| Crystal | Space group | Case | Theory | Remark | Result | measured |
|---|---|---|---|---|---|---|
| GaLi5S4 | No. 11 | n-type carriers | r2SCAN+SOC | - | S at carrier concentration 1e+18 cm⁻³ and T = 300 K -431 μV K⁻¹; S at carrier concentration 1e+19 cm⁻³ and T = 300 K -238 μV K⁻¹; S at carrier concentration 1e+20 cm⁻³ and T = 300 K -84 μV K⁻¹; S at carrier concentration 1e+21 cm⁻³ and T = 300 K -41 μV K⁻¹ | - |
| CsPO2F2 | Pnma | holes | r2SCAN+SOC | The holes are so heavy that they may hop rather than move in bands, which the calculation assumes | S at carrier concentration 1e+18 cm⁻³ and T = 900 K 845 μV K⁻¹; S at carrier concentration 1e+19 cm⁻³ and T = 900 K 647 μV K⁻¹; S at carrier concentration 1e+20 cm⁻³ and T = 900 K 448 μV K⁻¹; S at carrier concentration 1e+21 cm⁻³ and T = 900 K 247 μV K⁻¹ | - |
| ZnCu2GeS4 | No. 40 | ε_biax = +1.5% in the (100) plane | DFT-LDA | - | theoretical band-gap energy 0.00 eV | unstrained ZnCu2GeS4 (orthorhombic, Pmn21): band gap = 2.1 eV |
| MoBi3O7 | No. 5 | - | r2SCAN+U | - | largest sphere-integrated spin magnetic moment 0.48 μB; E(best non-AM order) − E(best AM order) -25 meV per magnetic atom | - |
| CsAuF6 | R-3m | - | GGA-PBEsol | - | lowest optical-branch frequency at the BZ center (negative for an imaginary mode) -28.15 1/cm; mean clamped-ion dielectric constant 2.413; mean long-wavelength refractive index 1.554; Δn (n_e − n_o) 0.021 | - |
| RuCa3NaO6 | No. 167 | 99Ru Mössbauer spectrum | r2SCAN meta-GGA | - | Ru IS vs. Ru metal 0.09 mm/s; nuclear quadrupole coupling constant of ruthenium 0.06 mm/s; V_zz at the Ru nucleus 0.84 ×10²¹ V/m²; asymmetry parameter of the electric field gradient at Ru 0.00 | - |
| AlPd5Sc | No. 123 | - | r2SCAN meta-GGA | metallic, and in good metals electrons carry most of the heat | bulk-to-shear modulus ratio 2.73; longitudinal sound velocity 4.99 km s⁻¹; transverse sound velocity 2.48 km s⁻¹; average elastic wave velocity v_m 2.78 km s⁻¹; θ_D 329 K; κ_ph,min 0.87 W m-1 K-1 | - |
| C16H16 | No. 14 | - | r2SCAN+rVV10 | - | electron effective mass m_e* along the b direction 1.3 m_e; electron effective mass along c 2.0 m_e; electron effective mass perpendicular to the bc plane 3.8 m_e | - |
| Zn4Pt2Ni3 | No. 12 | - | r2SCAN meta-GGA | - | interband ε_2 at 0.5 eV 75; interband ε_2 at 0.75 eV 48; interband ε_2 at 1 eV 37; interband ε_2 at 1.25 eV 31; interband ε_2 at 1.5 eV 25; interband ε_2 at 2 eV 17 | - |
| Pt2AsTe | No. 187 | - | r2SCAN meta-GGA | - | interband ε_2 at 3 eV 6.2; interband ε_2 at 5 eV 9.7 | - |
| Au2AgIrBa8 | No. 10 | - | r2SCAN meta-GGA | - | bulk modulus 18 GPa | - |
| Lu2Ba2O5 | No. 123 | at 20 gigapascals | GGA-PBEsol | - | volume per atom 14.5 Å³/atom | - |
| W5Ta | No. 65 | at 3 gigapascals | CHGNet 0.3.0 (machine-learned potential) | - | volume per atom 16.3 Å³/atom | - |
| Zn2SiO4 phase II | - | at 9 gigapascals | r2SCAN meta-GGA | - | unit-cell parameter a 6.861 angstrom; length of lattice vector c 6.357 angstrom; mass per unit volume 4.946 g/cm^3; average nearest-neighbour interatomic distance 1.710 angstrom | Zn2SiO4 (I-42d) at ambient pressure: a = 7.007, c = 6.464 Å (diffraction structure refinement); Zn2SiO4 (willemite, R-3) at ambient pressure: density = 4.04 g/cm³ (specific gravity of natural mineral) |
| BaGe2As2 | No. 105 | Si_As center, in the growth environment that most promotes this defect | r2SCAN+rVV10 with HSE06 band edges | - | formation energy (charge +1, Fermi level at VBM) 2.29 eV; formation energy (charge 0, Fermi level at VBM) 1.59 eV; formation energy (charge -1, Fermi level at VBM) 1.69 eV | - |
| AuTlSe | No. 51 | - | r2SCAN+rVV10 | - | formation energy per atom -0.28 eV per atom | - |
| Zn2Ta | No. 194 | Zn vacancy hopping, path: the easiest | r2SCAN on a learned potential's paths | - | diffusion energy barrier 0.75 eV | - |
| cubic diamond (C) | - | Ge_C–v_C complex | HSE06 hybrid DFT | - | (0/+) donor level above the valence band 0.40 eV; donor ionization energy (0/+) 4.90 eV; acceptor ionization energy (-/0) 1.93 eV; (-/0) acceptor level below the conduction band 3.38 eV; (2-/-) double acceptor level above the valence band 2.76 eV; (2-/-) double acceptor level below the conduction band 2.55 eV | - |
| TaNbSn4 | I4/mcm | - | r2SCAN meta-GGA | - | Ta 5d electron count per atom (filled states) 4.0; occupied Ta 5d band centre relative to E_F -2.01 eV; Nb 4d electron count per atom (filled states) 4.5; occupied Nb 4d band centre relative to E_F -2.01 eV; Sn 5s electron count per atom (filled states) 1.4; occupied Sn 5s band centre relative to E_F -7.23 eV | - |
| SnAuYCa | No. 216 | - | r2SCAN meta-GGA | - | interband ε_2 at 0.5 eV 59; interband ε_2 at 0.75 eV 22; interband ε_2 at 1 eV 33; interband ε_2 at 1.25 eV 32; interband ε_2 at 1.5 eV 16; interband ε_2 at 2 eV 18 | - |
| Y2N | P-3m1 | - | vdW-DF-cx | - | theoretical band-gap energy 0.00 eV | - |
| GaAg9S6 | No. 1 | - | HSE06+SOC | - | carrier concentration n = p in the undoped material at 600 K 6.1e+15 per cm³; carrier concentration n = p in the undoped material at 900 K 2.2e+17 per cm³ | - |
| PdIr2RuLa8 | No. 10 | - | r2SCAN meta-GGA | - | magnitude of the Pd quadrupole coupling constant 124 MHz; highest pure quadrupole resonance frequency of palladium 35.0 MHz | - |
| Sr3Ga4 | Immm | - | r2SCAN meta-GGA | - | formation energy per atom -0.53 eV per atom | - |